Simulation summary

When bismuth manganese vanadium oxide (BiMnVO₅) (space group P1̄) (T = 600 K) is calculated with r2SCAN+U, the lattice component of thermal conductivity (κ_l) is 1.8 W/(m·K), the isotope-pure lattice thermal conductivity (LTC) is 1.8 W/(m·K), the lattice contribution to the thermal conductivity with 100 nm grains is 1.5 W/(m·K), the phonon thermal diffusivity is 0.68 mm²/s, the C_V/V is 2.71 MJ/(m³ K) and the heat-capacity-weighted anharmonic phonon linewidth as a percentage of frequency is 6.4. We ran r2SCAN on strontium copper oxide (Sr₂Cu₃O₅) (space group Cmmm) and found that its band gap pressure coefficient is 1.6 meV/GPa, its calculated band gap volume deformation potential is -0.16 eV, its calculated direct-gap volume deformation potential a_V is -0.51 eV, its relative change in magnetic moment per unit volumetric strain, (dM/M)/(dV/V) is 0.10 and its bulk modulus (K) is 103 GPa. We ran r2SCAN+D3(BJ) on CS14 (space group R-3m) (at 0.5 GPa) and found that its lowest zone-center optical phonon frequency (negative if imaginary) is 35.21 1/cm. When B on the Si site paired with Al on the Si site in 3C-SiC is calculated with r2SCAN, the complex binding energy (Al_{Si}′ + B_{Si}′ ⇌ (Al_{Si}-B_{Si})′′, positive = bound) is -0.48 eV. When La2CF (space group R-3m) is calculated with r2SCAN, the shear modulus is 43 GPa and the Young's modulus E is 110 GPa. We ran r2SCAN on barium magnesium hydride (Ba₃MgH₈) (space group P6₃mc) and found that its energy offset between the first and second valence bands is 0.54 eV. We ran r2SCAN+rVV10 on an Ag₂HgSnTe₃S(001) slab (space group Cm) and found that its surface formation energy is 0.33 J m⁻². When ordered AlSb₀.₅As₀.₅ (space group P4̄m2) is calculated with DD-r2SCANH with spin-orbit coupling, the calculated bandgap energy is 1.34 eV. When electrons in potassium yttrium telluride (KYTe₂) (space group R3̄m) is calculated with r2SCAN + SOC, the Seebeck coefficient (1e+18 cm⁻³ doping, 600 K) is -630 μV/K, the Seebeck coefficient (1e+19 cm⁻³ doping, 600 K) is -432 μV/K, the Seebeck coefficient (1e+20 cm⁻³ doping, 600 K) is -240 μV/K and the Seebeck coefficient (1e+21 cm⁻³ doping, 600 K) is -87 μV/K. When the Co-Pd-Cu compound Co₄PdCu (space group P6̄) (+1.6% uniaxial deformation along [112̄0]) is calculated with SevenNet-l3i5 (machine-learned potential), the volume per atom is 11.9 Å^3/atom. When the Mg-Ta-Ir compound MgTaIr₂ (space group I4/mmm) is calculated with r2SCAN, the shear modulus is 123 GPa, the Young's modulus E is 315 GPa, the ν is 0.28, the calculated density is 15.9 g/cm³, the bulk modulus (K) is 241 GPa and the elastic anisotropy (universal index) is 0.23. We ran r2SCAN+rVV10 shifted to the HSE06 gap on C₂₀H₁₅AuN₂Sn (space group C2/c) and found that its photon energy hν at the 1 per micron onset of direct absorption is 4.96 eV, its calculated E_onset − E_g is 0.11 eV, its photon energy hν at the 10 per micron onset of direct absorption is 5.19 eV, its direct absorption coefficient at 589 nm is 0.00 per μm and its photovoltaic efficiency limit of a 0.5 μm film from direct optical transitions is 0.0 %. When manganese gallium sulfide (MnGa₂S₄) (space group I4̄2m) is calculated with r2SCAN shifted to the HSE06 gap, the refractive index extrapolated to infinite wavelength is 2.31, the high-frequency dielectric constant is 5.32, the index of refraction at 589 nm is 2.41, the long-wavelength Δn is 0.051, the birefringence Δn at 589 nm is 0.063 and the photon energy hν at the 1 per micron onset of direct absorption is 2.82 eV. We ran r2SCAN on the (103) surface of LiMgAlO3 (space group Imm2) and found that its surface formation energy is 1.09 J m⁻². We ran r2SCAN on zirconium iridium carbide (Zr₃IrC) (space group Cmcm) and found that its total DOS at the Fermi energy calculated with SOC is 0.77 per eV per atom and its E_coh with spin-orbit coupling is 6.99 eV atom⁻¹. We ran r2SCAN on copper sulfide (Cu₃S₂) (space group R32) and found that its ΔE_f is -0.22 eV atom⁻¹. When tantalum sulfide (TaS₂) (space group P6₃/mmc) (spin polarization neglected) is calculated with r2SCAN, the ΔE_f is -1.20 eV atom⁻¹. In the lab, TaS2 (P63/mmc) shows a formation enthalpy of -354 kJ/mol, or -1.223 eV/atom (powder, Kubaschewski's thermochemical tables). When zirconium cadmium oxide (Zr₃Cd₃O) (space group Fd3̄m) is calculated with r2SCAN+rVV10, the shear modulus is 63 GPa and the Young's modulus E is 161 GPa. When cadmium sulfide (CdS) (space group R3m) is calculated with r2SCAN+rVV10, the hull distance is 0.0 meV atom⁻¹, the cohesive energy per atom is 2.99 eV atom⁻¹ and the calculated density is 4.79 g/cm³. When CdS (P63mc) is measured, the cohesive energy is 2.84 eV per atom (heats of formation) and the density is 4.84 g/cm³ (300 K). We ran r2SCAN on Y3Mg3Rh2Ag (space group P-62m) and found that its small-sphere absorption in water over the 400–700 nm range is 18 μm²/μm³ and its small-sphere absorption in water over the 700–1350 nm range is 5.1 μm²/μm³. We ran r2SCAN+rVV10 on R-3m KYS2(10-14) on Cmcm InPO4(112) and found that its interfacial work of separation is 0.717 J m⁻², its d_min (film–substrate) is 2.14 Å and its interfacial dipole is -1.76 eV. When Cs2AgBr3Cl (space group Amm2) is calculated with r2SCAN+rVV10 shifted to the HSE06 gap, the calculated E_onset − E_g is 0.06 eV, the photon energy hν at the 10 per micron onset of direct absorption is 1.42 eV, the direct absorption coefficient at 589 nm is 0.00 per μm and the photovoltaic efficiency limit of a 0.5 μm film from direct optical transitions is 17.8 %. We ran LDA on ZrWS₂Te₂ (space group P3m1) (2 GPa) and found that its volume per atom is 21.4 Å^3/atom. When BaBiO₃ (111) with a PtGe₂ (110) overlayer is calculated with r2SCAN+rVV10, the d_min (film–substrate) is 1.77 Å and the interfacial dipole is 0.41 eV.